Computed values

[PBEsol] B2NP [P-4m2] (remark: doubtful: the gap is so narrow that the bands may be inverted): harmonic mean of the directional hole effective masses = 0.244 m0
[PBEsol] Ga2Zn2Ca [I4/mmm]: computed band gap E_g = 0.00 eV
[r2SCAN+rVV10 with independent particles and HSE06's gap, at long wavelengths] ZrBa2S4 [I4/mmm]: IPA birefringence Δn(0) in the static limit = 0.030, zero-frequency IPA refractive index n(0) = 2.52
[r2SCAN] BiAgF4 [I41/amd]: net magnetic moment μ = 0.00 μB per atom
[HSEsol] LaTlSe2 [Fm-3m]: ΔE_f = -1.43 eV/atom
[r2SCAN] K4CO5 [P21]: volume per atom = 17.0 Å³/atom
[r2SCAN+rVV10] Ga7As5Se2I2 [Imm2]: exfoliation energy per unit area = 16.1 meV Å⁻²
[AM05] TaAlK4Cl12 [R-3m], +2.4% biaxial strain in the (10-10) plane: computed band gap E_g = 1.20 eV
[PBEsol+SOC] ScSbS3, freestanding sheet: effective mass of electrons = 0.29 m0
[r2SCAN+rVV10] PbTlOF [Pmn21]: computed band gap E_g = 2.27 eV
[PBE] Nb4Ru2CN [P-3m1]: density of electronic states g(E) within roughly 0.2 eV on either side of the Fermi level = 0.704 states/eV per atom
[r2SCAN] Ca4SbPO [I4mm]: mass density = 3.27 g/cm³, energy relative to competing phases = 5 meV/atom, E_coh per atom = 4.32 eV/atom
[PBEsol] TiP-type ZrAs [P63/mmc], +1% biaxial strain in the (0001) plane: lattice parameter a = 3.819 Å, lattice parameter c = 12.71 Å, mass density = 6.873 g/cm³, average nearest-neighbor distance = 2.686 Å, smallest first-neighbour distance of zirconium = 2.653 Å, longest Zr bond length in the first coordination shell = 2.785 Å; vs measured: unstrained ZrAs (P63/mmc): a = 3.805 Å (powder X-ray diffraction)
[the Bethe-Salpeter equation (on r2SCAN's bands)] Hg2CdCl4 [C2/m]: E_b^BSE (lowest singlet exciton) = 0.705 eV, energy of the first bright exciton relative to the lowest singlet exciton = 0.000 meV, E(first non-dark singlet) − E(S_1) = 0.000 meV, total oscillator strength of the lowest bright exciton = 4.86 per nm³, f_osc (first bright exciton, optimal polarization) = 14.6 per nm³, ΔE_ST = 457.6 meV
[r2SCAN] chalcopyrite GaLiSe2: volume per atom = 23.3 Å³/atom; vs measured: GaLiSe2 (Pna21): volume = 22.98 Å³/atom (diffraction)
[HSE06] SnS2C2N2 [P-1]: computed E_g^dir = 3.24 eV; vs measured: optical gap = 3.37 eV (powder, diffuse reflectance)
[r2SCAN] K3ZnAlO4 [I222]: high-frequency dielectric constant ε_∞ (r2SCAN) = 2.54
[PBE] Zr3N4 [C2/m]: net magnetic moment μ = 0.00 μB per atom
[r2SCAN+rVV10] SnAlBa [P-6m2]: mass density = 4.88 g/cm³, energy relative to competing phases = 17 meV/atom, E_coh per atom = 3.72 eV/atom, total density of states (TDOS) at E_F = 0.44 per eV per atom
[r2SCAN] AlAuO2 [I-4m2] (remark: or more): hole effective mass in the heaviest direction = 50 m0
[PBE] AlB2-type ScB2 [P6/mmm], +1.5% shear strain between [11-20] and [0001]: density of electronic states g(E) within roughly 0.2 eV on either side of the Fermi level = 0.304 states/eV per atom, mean Fermi velocity ⟨v_F⟩ = 6.027 10⁵ m/s
[PBEsol, from the optical spectrum] CuCaSbAs [P4/nmm], wavelength: 633, thickness: 10: free-carrier plasma energy = 5.41 eV
[HSE06@PBE] Na2Te [P63/mmc]: computed smallest direct gap = 1.924 eV
[r2SCAN] NbScSr2O6 [I4/m]: net magnetic moment μ = 0.00 μB per atom
[r2SCAN+D4] AlPO4 [I-4], at 12 GPa: volume per atom = 10.5 Å³/atom; vs measured: AlPO4 (P3121) at ambient pressure: volume = 12.89 Å³/atom (diffraction)
[vdW-DF2] TiSb2 [I4/mcm], +1% biaxial strain in the (001) plane: volume per atom = 25.3 Å³/atom; vs measured: unstrained TiSb2 (I4/mcm): volume = 21.42 Å³/atom (293 K, diffraction)
[PBE+D3(BJ)] 6H-CdI2 [P-3m1], freestanding sheet, 4 layers: energy of cleavage = 0.23 J/m2
[r2SCAN+rVV10] CrSrC3I4 [C2/m]: mass density = 4.48 g/cm³, energy relative to competing phases = 57 meV/atom, E_coh per atom = 4.64 eV/atom, total density of states (TDOS) at E_F = 0.00 per eV per atom
[r2SCAN] TaOCl2 [C2/m]: net magnetic moment μ = 0.00 μB per atom
[r2SCAN+rVV10] Na2GeSeCl2 [Pmn21]: energy relative to competing phases = 48 meV/atom
[a learned potential, harmonic, on a structure that the potential relaxed and DFT didn't] NH4OF5 [C2]: lowest Γ-point optical phonon frequency from a machine-learned potential (negative if imaginary) = 64 cm^-1, MLIP highest zone-center phonon frequency without the non-analytical correction = 3521 cm^-1, lowest phonon frequency at cell-doubling wavevectors from a machine-learning potential (negative if imaginary) = 26 cm^-1, MLIP minimum phonon frequency ω_min (negative if imaginary, otherwise 0) = 0 cm^-1, maximum phonon frequency (machine-learning potential) = 3547 cm^-1, mean phonon frequency ⟨ω⟩ (MLIP) = 792 cm^-1
[LDA] WHfC [P3m1]: density of electronic states g(E) within roughly 0.2 eV on either side of the Fermi level = 0.399 states/eV per atom, mean Fermi velocity ⟨v_F⟩ = 2.285 10⁵ m/s